Calculated properties

With r²SCAN, we obtain for zinc-blende CdS in F$\bar{4}$3m an elastic tensor component C$_{11}$ of 72.9 GPa, an elastic tensor component C$_{12}$ of 54.6 GPa and an elastic tensor component C$_{44}$ of 25.8 GPa.

With HSE, we obtain for KSm(SO4)2·H2O in P21/c (remark: 4f levels left out) a calculated VBM–CBM gap of 7.5 eV.

Calculations on Pt5GeSb in P4/mmm with r²SCAN yield a calculated fundamental gap including spin–orbit effects of 0.00 eV.

With r²SCAN, we obtain for Zn3Mo2N4 in P3m1 a ρ$_{calc}$ of 7.27 g/cm^3, a decomposition energy (negative if stable) of 63 meV per atom, an atomisation energy per atom of 4.20 eV atom⁻¹ and a density of states at the Fermi energy of 0.06 per eV per atom.

With MACE-MPA-0 (machine-learned potential), we obtain for Ga2 Gd1 Ir2 in I4/mmm a G$_{Hill}$ of 50.25 GPa, an isotropic Young's modulus in the Voigt–Reuss–Hill (VRH) scheme of 133.4 GPa, an elastic constant C$_{11}$ of 187.4 GPa, an elastic constant C$_{12}$ of 92.68 GPa, an elastic constant C$_{13}$ of 101.6 GPa and an elastic constant C$_{33}$ of 191.8 GPa.

Calculations on a Nd-on-K substitution (Nd$_{K}$) in As1 F6 K1 in R$\bar{3}$m with DD-RSH-CAM (remark: further charges may be stable; 4f levels left out) yield a (2+/0) thermodynamic transition level above the valence band edge of 8.34 eV and a (2+/0) thermodynamic transition level below the conduction band edge of 4.88 eV.

Calculations on Ru1 Sc10 Zn3 in P6$_3$/mmc with r²SCAN yield an abs(C$_Q$) for Zn of 7.95 MHz and a frequency of the uppermost Zn NQR line of 2.32 MHz.

Calculations on Ni2 Pd1 Zn1 in P4/mmm (on the lattice of PdNi2Al) with AM05 yield a net magnetization of 0.3 μ_B/atom.

With HSE06+SOC, we obtain for electrons in Na5Y4Si4O16F in I-4 a thermopower S with 1e+18 carriers/cm³ at 900 K of -551 uV/K, a thermopower S with 1e+19 carriers/cm³ at 900 K of -354 uV/K and a thermopower S with 1e+20 carriers/cm³ at 900 K of -170 uV/K.

Calculations on the (010) surface of In2AlAsSe3 in Cm with r²SCAN+rVV10 yield a surface ionisation energy of 5.7 eV.

Calculations on P7 Pd9 Zr5 in Amm2 with r²SCAN yield an avg. Im ε$_{inter}$ for λ from 800 to 2500 nm of 30.

Calculations on the (100) surface of BaIn4Bi2 in P42/mnm (9.1 Å film) with GGA-PBEsol yield a work function Φ of 3.9 eV.

Calculations on B$_{i}$ diffusion in N2 O1 Si2 (orthorhombic, singly negative) with RPA+ on r²SCAN's orbitals (remark: this method missed its lab check) yield a (0 0 1) in-plane migration barrier of 3.36 eV.

Calculations on Ag1 Au2 Ga2 Sr1 in P$\bar{3}$m1 with r²SCAN (remark: metallic, and in good metals electrons carry most of the heat) yield a ratio of bulk modulus to shear modulus of 2.45, a longitudinal speed of sound of 3.43 km s⁻¹, a v$_t$ of 1.77 km s⁻¹, an average speed of sound of 1.98 km s⁻¹, a Θ$_D$ of 213 K and a glass limit of κ$_{lat}$ of 0.51 W m⁻¹ K⁻¹.

With r²SCANh, we obtain for Al6 Mg1 P4 Te4 in F$\bar{4}$3m a calculated minimum direct band gap of 2.24 eV, a calculated fundamental gap including spin–orbit effects of 2.04 eV, a ρ$_{calc}$ of 3.58 g/cm^3 and a decomposition energy (negative if stable) of 84 meV per atom.

Calculations on Mg2Si in Fm-3m (-2.4% uniaxial strain along [001]) with GGA-PBEsol (remark: without LO-TO splitting) yield a top zone-centre optical mode of 290 cm-1. Experiment gives unstrained Mg2Si (Fm-3m) a highest zone-centre phonon of 266.9 cm⁻¹ (300 K, infrared-active TO mode).

Calculations on a Bi1 La1 O2 Se1(114) slab in I4$_1$/amd with r²SCAN yield a surface formation energy of 0.6 J/m2.

With GAM, we obtain for Co1 Fe5 Ga2 in Pbam an average DOS within approximately ±0.4 eV of the Fermi level of 0.677 states/eV per atom, a spin polarisation of the electronic states near the Fermi level of -53.83 % and a maximum local spin moment of 2.618 Bohr magnetons.

With r²SCAN+rVV10, we obtain for copper zinc germanium sulfide (001) on zinc germanium nitride (010) a separation work of 1.30 J/m2, a shortest interatomic distance across the interface of 1.90 angstrom and an interface dipole barrier of -0.797 eV.

Calculations on Ag1 Mg1 Sc1 in P$\bar{6}$2m with r²SCAN yield an elastic tensor component C$_{11}$ of 93.7 GPa, an elastic tensor component C$_{12}$ of 52.6 GPa, an elastic tensor component C$_{13}$ of 65.1 GPa, an elastic tensor component C$_{33}$ of 70.6 GPa and an elastic tensor component C$_{44}$ of 42.0 GPa.

With r²SCAN, we obtain for Ba1 Ge2 O7 Zr1 in C2 an abs(C$_Q$) for Zr of 31.4 MHz, a frequency of the uppermost Zr NQR line of 9.39 MHz, a Ge-site V$_{zz}$ of -7.15 ×10²¹ V/m², an EFG asymmetry parameter η at the Ge site of 0.91, an abs(C$_Q$) for Ge of 33.9 MHz and a frequency of the uppermost Ge NQR line of 5.25 MHz.

Calculations on Bi4 Sr1 Th3 in Cmmm with r²SCAN yield a G of 32 GPa and a Young's modulus of 81 GPa.

With r²SCAN with HSE06 band edges, we obtain for a Li-on-Sr substitution (Li$_{Sr}$) in N2 Sr1 Ti1 in P4/nmm (in the growth that favours it most) an E$_f$(q = 0, E$_F$ = E$_{VBM}$) of 2.85 eV and an E$_f$(q = -1, E$_F$ = E$_{VBM}$) of 2.87 eV.

Calculations on Na in Im-3m with AM05 (remark: from a calculation that gave no moduli) yield an elastic constant C$_{44}$ of 5.8 GPa and an elastic constant C$_{66}$ of 5.8 GPa. Experimentally, it has a C44 of 4.19 GPa (single crystal, 299 K, adiabatic).

With r²SCAN+rVV10 with HSE06 band edges, we obtain for H at an interstitial site (H$_{i}$) in orthorhombic SiP$_2$ in Pbam a (1+/1-) thermodynamic transition level above the valence band edge of 1.39 eV and a (1+/1-) thermodynamic transition level below the conduction band edge of 0.49 eV.

With PET-MAD-S 1.6 (machine-learned potential), we obtain for cristobalite-type BAsO$_4$ a lowest zone-centre optic mode frequency (negative when imaginary) of 213.9 cm-1, a lattice thermal conductivity at 300 K, averaged over x, y and z of 40.92 W m⁻¹ K⁻¹, a lattice thermal conductivity κ$_⊥$ (normal to c) at 300 K of 42.82 W m⁻¹ K⁻¹, a lattice thermal conductivity κ$_L$ along c at 300 K of 37.11 W m⁻¹ K⁻¹ and a κ$_l$,avg (300 K, no isotope scattering) of 41.04 W m⁻¹ K⁻¹.

Calculations on C$_{26}$H$_{17}$I$_2$NO$_4$ in P$\bar{1}$ with SevenNet-l3i5+D3(BJ) (machine-learned potential) yield a G$_{Hill}$ of 2.72 GPa, an isotropic Young's modulus in the Voigt–Reuss–Hill (VRH) scheme of 7.40 GPa and a Poisson's ratio (Hill) of 0.361.

With HSE, we obtain for Ti on Si's site in beta-Si3N4 in P63/m (remark: shallow levels aren't counted) a highest stable q of 0 e and a minimum stable defect charge q of -2 e.

With GGA-PBEsol, we obtain for Ag1 Be1 Cu1 S4 Si1 in I$\bar{4}$ an orientationally averaged electronic relative permittivity ε$_r$,∞ of 7.216 and a directionally averaged long-wavelength refractive index of 2.686.

Calculations on In3PSb2 in Pmm2 with r²SCAN yield a cell volume per atom of 32 Å^3/atom.

Calculations on UPb in I41/amd with r²SCAN yield a total DOS at the Fermi energy calculated with SOC of 1.04 per eV per atom.

Calculations on the 121Sb Mössbauer parameters of Ba1 Pd3 Sb2 in C2/m with r²SCAN yield a mean IS (vs. InSb) of 0.88 mm/s.